## C5H9O3N2F (P212121, 80 atoms per cell, 143 K, diffraction)
Lab-measured results
unit cell volume: 743.2 Å³

## Co21Sc2B6 (Cr23C6 type (tau), Fm-3m, Z = 4)
Lab-measured results
unit cell volume: 1173 Å³

## Ba3CaRu2O9 (P63/mmc, Z = 2, diffraction)
Lab-measured results
unit cell volume: 437.9 Å³

## Nb2SnC (211 MAX phase, hexagonal, P63/mmc, Z = 2, powder, 300 K, synchrotron XRD)
Lab-measured results
unit cell volume: 126 Å³

## LiV2O4 (spinel, Fd-3m, Z = 8)
Lab-measured results
unit cell volume: 559.5 Å³

## Fe7P6H4O24 (P-1, 41 atoms per cell, 293 K, diffraction)
Lab-measured results
unit cell volume: 430.3 Å³

## GdNiIn2 (Cmcm, 16 atoms per cell)
Lab-measured results
unit cell volume: 332 Å³

## RbBr (Fm-3m, Z = 4, 298 K)
Lab-measured results
unit cell volume: 327.1 Å³

## K2ReH9 (P-62m, Z = 3, diffraction)
Lab-measured results
unit cell volume: 440.3 Å³

## FeS2 (marcasite, Pnnm, 6 atoms per cell, single crystal, 160 K, Pnnm setting, single-crystal X-ray diffraction)
Lab-measured results
unit cell volume: 81.73 Å³

## Zn (hcp, P63/mmc, 2 atoms per cell, 298 K)
Lab-measured results
unit cell volume: 30.56 Å³

## Na2MgInF7 (Pnma, 44 atoms per cell, diffraction)
Lab-measured results
unit cell volume: 578.9 Å³